{"formula": "RbSiS3", "sg": "P-1", "xc": "r2SCAN+rVV10", "ΔE(VB1–VB2) [eV]": 0.43}
{"formula": "ScNbNi2Sn2", "sg": "R3m", "xc": "r²SCAN", "second-order elastic constant C11 [GPa]": 232, "second-order elastic constant C12 [GPa]": 79.1, "second-order elastic constant C13 [GPa]": 79.6, "second-order elastic constant C33 [GPa]": 220, "second-order elastic constant C44 [GPa]": 82.3, "second-order elastic constant C14 [GPa]": 6.7}
{"formula": "ordered CuInTe1.5S0.5", "sg": "C2", "case": "(001) facet, top layer a half-occupied layer of Te, then Cu, from the bulk band edges", "xc": "r2SCAN+rVV10", "surface electron affinity [eV]": 4.6}
{"formula": "CdBe4Te5", "sg": "I-4m2", "case": "at 300 K", "xc": "r2SCAN+rVV10", "median vg of heat-carrying phonons along the direction of lowest κ [km/s]": 1.9, "median lifetime of phonons carrying heat along the worst-conducting direction [ps]": 150}
{"formula": "Ni6Zn2N", "sg": "Fm-3m", "xc": "r²SCAN", "near-Fermi-level density of states (DOS, window half-width ≈ 0.2 eV) [states/eV per atom]": 0.642}
{"formula": "monoclinic lanthanum monosilicate", "case": "(10-1) facet, top layer O, then 2 O, from the bulk band edges", "xc": "HSE", "surface electron affinity [eV]": 0.7}
{"formula": "MnAlB", "sg": "C2/m", "case": "(010) surface, 4.4 Å film", "xc": "HSEsol", "magnetic moment [μB/atom]": 0.9}
{"formula": "Na2Si3O7·H2O", "sg": "P21/c", "xc": "r²SCAN", "volume [Å3/atom]": 12, "experiment": "volume 12.32 Å³/atom (diffraction)"}
{"formula": "NaCo2InF8", "sg": "Cmmm", "xc": "r2SCAN+U", "convex hull distance ΔE_hull [meV atom⁻¹]": 23, "density ρ [g cm⁻³]": 4.40}
{"formula": "Tl2PbThSe4", "sg": "P2/m", "xc": "r2SCAN shifted to the HSE06 gap + SOC", "theoretical absorption edge offset above Eg [eV]": 0.47, "direct absorption edge (α = 10 μm⁻¹) [eV]": 2.33, "absorption coefficient at 589 nm from direct transitions [per μm]": 6.3, "ideal solar cell efficiency for a 0.5 μm thick absorber with direct absorption only [%]": 19.9}
{"formula": "Sc3HfN4", "sg": "Cmmm", "xc": "r²SCAN", "volume [Å3/atom]": 11}
{"formula": "MnCu2Au6", "sg": "C2/m", "xc": "r²SCAN", "magnitude of ms(Mn) with SOC [μ_B]": 4.19}